Computed values

At the HSE06+D3 level, ordered Hg0.8Cd0.2S (P3m1) shows an atomic volume of 24.9 Å3/atom.

According to r2SCAN+rVV10, NdGaGe2O7 (P21/c) has a mass density of 5.77 g/cm³ and an energy above the convex hull of competing phases of -2 meV per atom.

According to r2SCAN+U shifted to the HSE06 gap, NiV2O6 (nickel metavanadate) (P-31m) has a calculated absorption onset relative to the band gap of 0.04 eV, a direct absorption onset at α = 10 μm⁻¹ of 2.72 eV, a direct absorption coefficient at 589 nm of 0.00 per μm and a photovoltaic efficiency limit of a 0.5 μm film from direct optical transitions of 9.8 %.

According to r2SCAN, ZrSnGe (Cmcm) has a mass density of 7.59 g/cm³, an energy above the convex hull of competing phases of 99 meV per atom, a cohesion energy of 4.76 eV per atom and a Fermi-level density of states of 0.25 per eV per atom.

At the HSE12s level, GeSi10C (P3m1) (-2% biaxial strain in the (0001) plane) shows a strain-induced change in total energy of 11.18 meV per atom and a mean in-plane stress σ∥ (positive = tensile) of -4.975 GPa.

At the r2SCAN level, Ba2TbNbO6 (I4/m) (remark: 4f levels left out) shows an energy above the convex hull of 0.0 meV per atom and a mass density of 6.80 g/cm³.

According to DD-RSH-CAM, a substitutional tantalum impurity at the uranium site in K2UO4 (potassium uranate) (I4/mmm) (remark: further charges may be stable) has a (+/0) donor level above the valence band of 2.61 eV, a (+/0) donor level below the conduction band of 3.60 eV, a (0/−) acceptor level above the valence band of 3.31 eV and a (0/−) acceptor level below the conduction band of 2.90 eV.

According to r2SCAN, WPd4Pt (P2/m) has a resistivity–mean free path product along the worst axis of 21.4 ×10⁻¹⁶ Ω m².

According to r2SCAN+rVV10, C7H4O2SZn (C2/c) has an electron mass in a direction 18° away from the perpendicular to the b–c plane of 1.3 m_0, an electron effective mass along b of 3.4 m_0 and an electron effective mass at 18° from the c axis of 5.0 m_0.

At the r2SCAN+U level, CsPuI6 (P-1) shows an energy above the convex hull of 142 meV per atom and a mass density of 4.82 g/cm³.

According to r2SCAN, SrMgPt (P-62m) has a volume-normalised absorption cross-section of a small spherical particle in water over 400–700 nm of 29 μm²/μm³ and a volume-normalised absorption cross-section of a small spherical particle in water over 700–1350 nm of 5.4 μm²/μm³.

At the a Pourbaix diagram (r2SCAN, with tabulated energies of ions and oxides) level, monoclinic Co4Al13 (C2/m) (pH: 7) shows an aqueous decomposition free energy ΔG_pbx at 0 V and pH 7 of 3.16 eV per atom and a fraction of non-O, non-H atoms dissolved or released as gas at pH 7 and 0 V of 24 %.